1. chalcopyrite CuGaSe2 (No. 122), +1% (100) biaxial strain: GGA-PBEsol elastic strain energy 1.119 meV/atom, average of the two in-plane principal stresses (tension taken as positive) 0.829 GPa
2. Sc3Au2Ga3 (P-62m): r²SCAN principal EFG component V_zz at the Sc site 2.68 ×10²¹ V/m², Sc quadrupolar asymmetry parameter η_Q 0.84, size of the Sc NMR quadrupolar coupling C_Q 14.3 MHz, highest nuclear quadrupole resonance frequency of scandium 2.82 MHz, principal EFG component V_zz at the Ga site -6.45 ×10²¹ V/m², Ga quadrupolar asymmetry parameter η_Q 0.15
3. W3Mo (No. 63): r²SCAN N_5d(E_F) of W in states/(eV·W atom) 0.32, N_4d(E_F) of Mo in states/(eV·Mo atom) 0.42
4. Ba5Nb4O15 (No. 164): r²SCAN mass-specific isochoric heat capacity at 298 K 0.373 J/g·K
5. (BBrCl2)(BCl3) (No. 6): r²SCAN+rVV10 E_hull 2 meV/atom, energy of cohesion 3.65 eV per atom, ρ_calc 2.24 g/cm³
6. Ge6SiC (R3m), neutral Ge vacancy (site 1 of 6), 32-atom cell, from the pure elements: LAK (remark: doubtful: it includes the strain energy of another functional's geometry) E_f 2.15 eV
7. Ga2Sb4N3As3 (No. 25): r²SCAN ρ_calc 6.099 g/cm³, avg. NN distance r_NN 2.329 angstrom, cell parameter along the c axis 13.79 angstrom, average distance from the Sb site to its first coordination shell 2.384 angstrom
8. Mg2Cu3Si (No. 194): r²SCAN average Bader volume per Mg atom 5.8 Å³, average Bader volume per Cu atom 17.3 Å³, average Bader volume per Si atom 20.3 Å³
9. AlxGa1−xN (x = 0.8125)/AlxGa1−xN (x = 0.0625) heterostructure on a (0001) GaN substrate: HSE06+SOC CBM of Al0.0625Ga0.9375N relative to Al0.8125Ga0.1875N -0.938 eV, calculated energy gap of Al0.8125Ga0.1875N 4.67 eV, calculated energy gap of Al0.0625Ga0.9375N 3.35 eV
10. MnAu2Zn (No. 123): r²SCAN+SOC magnetocrystalline anisotropy K 10.3 MJ/m³, MAE 4.1 meV per magnetic atom
11. ScCo2 (No. 194): r²SCAN ρλ along the worst axis 14.9 ×10⁻¹⁶ Ω m², spin polarization P of the electric current 36 %
12. (110)-oriented CsZnInP2 surface (No. 12), 11.9 Å thick layer: r²SCAN E_surf 0.50 J/m^2
13. Ag2CdZrTe4 (I-42m): r²SCAN ρ_calc 5.677 g/cm³, avg. NN distance r_NN 2.787 angstrom, unit-cell edge length a 6.493 angstrom, cell parameter along the c axis 12.90 angstrom, ⟨d_NN⟩ (Zr site, 4-fold coordination) 2.768 angstrom
14. Ti2BiSb3 (No. 42): r²SCAN elastic constant C11 137 GPa, elastic constant C12 55.3 GPa, elastic constant C13 57.7 GPa, elastic constant C22 169 GPa, elastic constant C23 53.7 GPa, elastic constant C33 179 GPa
15. Sr4Pt3Au (No. 25): r²SCAN g(E_F) 0.28 per eV per atom
16. CuTaO3 (No. 148): r²SCAN formation energy per atom -2.17 eV per atom
17. B8 BaO, +2.4% axial strain in the [1-100] direction: WC (remark: without LO-TO splitting) maximum zone-center phonon frequency (no LO-TO splitting) 425 cm⁻¹; vs measured: unstrained BaO (Fm-3m): highest zone-centre phonon = 146 cm⁻¹ (infrared TO mode)
18. Mg2PdSn (No. 194): r²SCAN CIE 1976 lightness 81, CIELAB a* (+ red, − green) 2, b* 2, chroma in the CIE L*a*b* colour space 3
19. Be2HgSSe2 (No. 36): r²SCAN directionally averaged hole effective mass (harmonic mean) 0.444 m0
20. Na2AuSb (Cmcm), interstitial Sb, in the growth that favours it most: r²SCAN+rVV10 with HSE06 band edges formation energy at the VBM for charge state +3 1.97 eV, formation energy at the VBM for charge state +2 1.69 eV, formation energy at the VBM for charge state +1 1.66 eV, formation energy at the VBM for charge state 0 2.27 eV, formation energy at the VBM for charge state -1 3.03 eV
21. Fr2KGdI6 (Fm-3m): r²SCAN+rVV10 E_hull 34 meV/atom, ρ_calc 4.69 g/cm³, E_form (SOC) -1.660 eV per atom
22. Na3AgO2 (No. 72), H_i center: HSE (+/0) defect level above the top of the valence band 1.55 eV, (+/0) defect level below the bottom of the conduction band 0.72 eV, (0/-) defect level above the top of the valence band 2.09 eV, (0/-) defect level below the bottom of the conduction band 0.19 eV
23. SrAu4 (No. 139): r²SCAN R(450 nm) 53 %, R(550 nm) 63 %, R(633 nm) 52 %, R(650 nm) 51 %
24. Cs3Rb2ReO6 (No. 12): r²SCAN V/N 20.5 Å³ per atom
25. SrMgAgAu2 (No. 119): r²SCAN principal EFG component V_zz at the Ag site -1.44 ×10²¹ V/m², Ag quadrupolar asymmetry parameter η_Q 0.00
26. Ru2Rh4Pt3 (No. 12): r²SCAN absorptive part of the interband relative permittivity at 3 eV 16, absorptive part of the interband relative permittivity at 5 eV 4.1
27. BaAlSn3 (No. 107): r²SCAN Ba 5p PDOS per atom integrated over occupied states 6.0, normalized first moment of the occupied Ba 5p projected density of states about E_F -14.46 eV, Al 3p PDOS per atom integrated over occupied states 2.3, normalized first moment of the occupied Al 3p projected density of states about E_F -3.71 eV, Sn 5s PDOS per atom integrated over occupied states 1.5, normalized first moment of the occupied Sn 5s projected density of states about E_F -7.35 eV
28. InxAl1−xP (x = 0.4375)/AlAs heterostructure on a (001) GaAs substrate: HSE06+SOC VBM of In0.4375Al0.5625P relative to AlAs -0.263 eV, calculated energy gap of In0.4375Al0.5625P 2.18 eV, calculated energy gap of AlAs 1.97 eV
29. Na2PbMnCl6 (R3): r²SCAN+U+rVV10 normalized first moment of the occupied Cl 3p projected density of states about the VBM -2.09 eV
30. AgAu7 (No. 225): r²SCAN absorption cross section per unit volume of a small sphere in water from 400 to 700 nm 34 μm²/μm³, absorption cross section per unit volume of a small sphere in water from 700 to 1350 nm 0.62 μm²/μm³
31. Nd2CoC (No. 71): r²SCAN bulk modulus K 52 GPa
32. Ag3AsSe4 (No. 31): r²SCAN+rVV10 formation energy per atom -0.09 eV per atom